Calculated properties

Q: What does r2SCAN give for K<sub>2</sub>CuMnF<sub>6</sub> (space group No. 139)?
A: The atomic volume is 13.6 Å3/atom.

Task: estimate the RPBE result for wurtzite BP (space group P63mc) (+1% uniaxial strain along [0001]).
Answer: atomic volume 12.1 Å3/atom
In the lab, unstrained BP (F-43m) shows a volume of 11.68 Å³/atom (diffraction).

Task: estimate the PET-MAD-S 1.6 (machine-learned potential) result for rock-salt ThN (space group No. 225).
Answer: atomic volume 16.8 Å3/atom
Experiment gives it a volume of 17.01 Å³/atom (diffraction).

Q: What does r2SCAN give for Cs<sub>5</sub>AuSn<sub>4</sub> (space group No. 82)?
A: The atomic volume is 49.4 Å3/atom.